First-principles data

Task: estimate the r2SCAN result for In5Ge3 (P-3m1).
Answer: average volume per atom 26.1 A^3/atom

Q: What does r2SCAN give for Zr2N2Te (Immm)?
A: The average volume per atom is 19.7 A^3/atom.

Q: What does r2SCAN+rVV10 give for In3CdNa3Cl8 (R-3m)?
A: The average volume per atom is 27.2 A^3/atom.

Q: What does HSE06 give for Cu3Ge (I4/mmm)?
A: The average volume per atom is 12.8 A^3/atom.

Q: What does r2SCAN+U give for PuSrCl4 (C2/c)?
A: The average volume per atom is 27.5 A^3/atom.

Task: estimate the MACE-MPA-0 (machine-learned potential) result for SnInSrH (P3m1).
Answer: average volume per atom 24.2 A^3/atom

Task: estimate the PET-OMat-S (machine-learned potential) result for Ga2AlAs3 (P3m1).
Answer: average volume per atom 23.7 A^3/atom

Q: What does r2SCAN give for Al2CdCsAs3 (P4_2/mmc)?
A: The average volume per atom is 27.1 A^3/atom.

Q: What does r2SCAN give for Y2CrNiGe4 (Amm2) (remark: not the ground state)?
A: The average volume per atom is 18.7 A^3/atom.

Task: estimate the BEEF-vdW result for TiMoTaSe6 (P3m1).
Answer: average volume per atom 22.7 A^3/atom

Q: What does LDA give for Cd3Mg2SSe4 (R3m)?
A: The average volume per atom is 26.1 A^3/atom.

Task: estimate the PBEsol result for B2Al3As5 (I-4m2).
Answer: average volume per atom 18.8 A^3/atom

Task: estimate the MACE-MPA-0 (machine-learned potential) result for PtCoHf6 (Pm-3).
Answer: average volume per atom 19.5 A^3/atom

Q: What does MS0 give for SnY2ZnN4 (I-42m)?
A: The average volume per atom is 15.9 A^3/atom.

Q: What does r2SCAN give for ZrRh4Al3 (R-3m)?
A: The average volume per atom is 14.4 A^3/atom.

Task: estimate the PBEsol result for β-NaFeO2-type zinc germanium nitride.
Answer: average volume per atom 11.3 A^3/atom
In experiments on ZnGeN2 (Pna21), the volume is 11.40 Å³/atom (diffraction).